Simulation summary

HfSe6TiV (No. 156) / LDA / calculated band gap 0.00 eV
GaSiTh (No. 191) / HSE06 / calculated band gap 0.00 eV
C18H14BrNO (No. 4) / HSE06 / calculated band gap 2.47 eV
B18Ba2Sr (No. 123) / HSE06 / calculated band gap 0.38 eV
NaBi2TaO6 (R3), +3% biaxial strain in the (10-10) plane / r2SCAN / calculated band gap 3.41 eV
AlBiPd6 (No. 123) / HSE06 / calculated band gap 0.00 eV
Ag2ScZn (No. 225) / HSE06 / calculated band gap 0.00 eV
FeO8S2 (No. 12) / HSE06 / calculated band gap 1.71 eV
SrCaMn4Ge4 (Cmmm) / optB88-vdW / calculated band gap 0.00 eV
Ba2BiO6Ta (No. 38) / r2SCAN / calculated band gap 1.00 eV; vs experimental value: Ba2BiO6Ta (R-3): band gap 3.2 eV (film, 40 nm, optical absorption)
FrRb2TaTe4 (No. 121) / DSH / calculated band gap 2.79 eV
Hf2RuIr (Fm-3m) / HSE06 / calculated band gap 0.00 eV
PTeY (No. 62) / HSE06 / calculated band gap 0.46 eV
As2BiSb (No. 6) / HSE06 / calculated band gap 0.00 eV
Ag2S2Se2SnSr (No. 5) / HSE06 / calculated band gap 0.83 eV
AgBa3O6Sb (No. 167) / HSE06 / calculated band gap 3.56 eV
As4Ca3Cd2Cu2 (No. 164) / HISS / calculated band gap 1.25 eV
Mg16O32Ti7Zr (No. 5) / r2SCANh / calculated band gap 4.96 eV
Mo2O11Sb2 (No. 166) / HSE06 / calculated band gap 3.85 eV
F8GeSr2 (No. 12) / HSE06 / calculated band gap 7.71 eV
In3Pd4Y2 (No. 64) / r2SCAN / calculated band gap 0.00 eV
Nb4WMo (P-3m1) / AM05 / calculated band gap 0.00 eV
Bi25FeO39 (No. 1) / HSE06 / calculated band gap 3.33 eV
C2O4Pb (No. 2) / r2SCAN+rVV10 / calculated band gap 3.11 eV